| formula | symmetry | case | expt. | theory | remark | result |
|---|---|---|---|---|---|---|
| GeSiV | P4/nmm, no. 129 | - | - | PET-OMat-S (machine-learned potential) | without LO-TO splitting | highest zone-center phonon 345 cm⁻¹ |
| β-K2SO4-type Cs₂O₄Se | - | - | density 4.4528 g/cm³ (293 K) | r2SCAN+rVV10 | - | density 4.60 g/cm³; energy above competing phases -184 meV/atom; cohesive energy 3.86 eV/atom |
| Br₆MnNaTi | P312, no. 149 | double counting: following, kelvin: 600 | - | PBEsol+DMFT at 600 K | - | magnetic ions' share of the states at the poorer edge of that gap 86 % |
| wurtzite CSi | - | P = 1.5 GPa | CSi (P63mc) at ambient pressure: volume 10.34 Å³/atom (diffraction) | Vashishta (force field) | - | volume 10.1 Å³ per atom |
| PtCu3 | Pm-3m | at 6 GPa | - | PBE | - | volume 12.5 Å³ per atom |
| BaSn(PO4)2 | C2/m | window: 120 400 | - | LDA | - | strongest Raman line between 120 and 400 cm⁻¹ 362 cm⁻¹; scattering efficiency of the strongest Raman line between 120 and 400 cm⁻¹ 106.9 10⁻⁹ per cm and steradian; scattering efficiency of all the Raman lines between 120 and 400 cm⁻¹, longitudinal ones aside 144.4 10⁻⁹ per cm and steradian; share of the strongest Raman line between 120 and 400 cm⁻¹ in the spectrum's area 36 %; highest vibration at Γ, without the longitudinal shift 1182 cm⁻¹ |
| AlCrH₂O₄ | P3̄m1, no. 164 | - | - | HSE06 | - | calculated band gap 5.33 eV |
| ordered Mg₀.₅Cd₀.₅Te | P4̄m2, no. 115 | - | - | PBE+D3 | doubtful: it includes the strain energy of another functional's geometry | energy of mixing from CdTe and MgTe in the F-43m structure -0.960 meV/atom |
| F₃MgNa | R3c, no. 161 | - | F3MgNa (Pnma): formation enthalpy -1716 kJ/mol (298 K) | PBE0 | - | formation energy -3.37 eV per atom |
| Mg2ZnN2 | P42/nmc | - | - | HSE06 | - | formation energy -0.33 eV per atom |
| Ca3GeP | Pm-3m | - | - | PBEsol | - | density 2.469 g/cm³; mean distance to the nearest neighbour 2.880 Å; lattice constant a 5.319 Å; mean distance from the P site to its 6 nearest neighbours 2.660 Å |
| cubic BaO₃Ti | - | +1.5% shear, axes [110] and [001] | unstrained BaO3Ti (Pm-3m): band gap 3.41 eV (thermal gap from high-temperature equilibrium conductivity (above 600 C), conductivity minimum vs PO2) | GW (G0W0@PBE) | - | calculated smallest direct gap 3.087 eV |
| AgFr₂S₄Ta | C2, no. 5 | - | - | r2SCAN+rVV10 | - | density 5.47 g/cm³; energy above competing phases -29 meV/atom |
| CuO₃Sc | P6₃/mmc, no. 194 | - | - | r2SCAN | - | magnetic moment 0.00 μB per atom |
| Cu₂Pt | P3̄m1, no. 164 | - | - | PBEsol | - | volume 12.8 Å³ per atom |
| CrMoN2 | P3m1 | - | - | WC | doubtful | density of states within about 0.4 eV of the Fermi level 0.585 states/eV per atom |
| RuSe₂ | Pa3̄, no. 205 | - | - | PBEsol | without LO-TO splitting | highest zone-center phonon 283 cm⁻¹ |
| KMgP | P4/nmm, no. 129 | - | - | GW (G0W0@PBE) | - | calculated band gap 2.34 eV |
| BaPb₂Pd₂ | P4/nmm, no. 129 | - | - | r2SCAN | - | magnetic moment 0.00 μB per atom |
| O₆PaTlW | Ima2, no. 46 | - | - | r2SCAN | - | density 7.29 g/cm³; energy above competing phases 54 meV/atom; cohesive energy 6.38 eV/atom |
| Fe₃NaO₆Rb₂ | I2₁2₁2₁, no. 24 | - | - | r2SCAN | - | density 3.99 g/cm³; energy above competing phases 44 meV/atom; cohesive energy 4.55 eV/atom |
| PbSe₃Sr₂ | I4/mmm, no. 139 | - | - | an optimally tuned hybrid (PBE-based) | - | tuned share of exact exchange at short range 36.4 %; spread of the Wannier function that it's tuned on 3.57 Å² |
| KLi3Br4 | Pm-3m | - | - | PBE+D3 | - | volume 25.3 Å³ per atom |
| AsGa | - | +2.25% shear, axes [110] and [001] | - | PBEsol | - | mean distance to the nearest neighbour 2.453 Å; shortest distance from Ga to its first shell of neighbours 2.453 Å; longest distance from Ga to its first shell of neighbours 2.475 Å |
| TaNbTc2 | Fm-3m | - | - | PBEsol | doubtful | density of states within about 0.2 eV of the Fermi level 0.309 states/eV per atom |
| KMnO₂ | Pmc2₁, no. 26 | double counting: following, kelvin: 600 | - | PBEsol+DMFT at 600 K | - | magnetic ions' share of the states at the poorer edge of the gap by DMFT, taken as 0 if there is no gap or a wide band sets it 57 % |
| Bi₂O₇Os₂ | Fd3̄m, no. 227 | - | - | SevenNet-0 (machine-learned potential) | - | formation energy -1.11 eV per atom |
| ordered Mg₀.₅Cd₀.₅Se | P4̄m2, no. 115 | - | - | HSE06@PBE | - | calculated smallest direct gap 2.378 eV |
| KCrVO6 | P21 | - | - | r2SCAN+rVV10 | - | volume 13.6 Å³ per atom |
| Ca₂InN | Cmcm, no. 63 | wavelength: 633, thickness: 10 | - | r2SCAN+rVV10, from the optical spectrum | - | plasma energy of the free electrons 2.84 eV |
| La4Nb3O12(AsO4) | P-4 | - | - | r2SCAN | - | highest vibration at Γ, without the longitudinal shift 817 cm⁻¹; strongest Raman line between 700 and 1400 cm⁻¹ 817 cm⁻¹; scattering efficiency of the strongest Raman line between 700 and 1400 cm⁻¹ 192.7 10⁻⁹ per cm and steradian; scattering efficiency of all the Raman lines between 700 and 1400 cm⁻¹, longitudinal ones aside 294.3 10⁻⁹ per cm and steradian; share of the strongest Raman line between 700 and 1400 cm⁻¹ in the spectrum's area 19 % |
| Cu | - | - | C44 75.4 GPa (single crystal, 298 K, adiabatic), plasma energy 8.8 eV (Drude fit to optical data), Poisson's ratio 0.355 (polycrystal, 99.9% purity), longitudinal speed of sound 5010 m/s (298 K, rolled), transverse speed of sound 2.325 km/s (polycrystal, 295 K) | r2SCAN | - | elastic constant C44 91.84 GPa; Drude plasma energy (mean over directions) 9.262 eV; resistivity times mean free path, ρλ (mean over directions) 6.580 10⁻¹⁶ Ω m²; Poisson's ratio (Hill average) 0.342; longitudinal speed of sound in a polycrystal 5.106 km/s; transverse speed of sound in a polycrystal 2.500 km/s |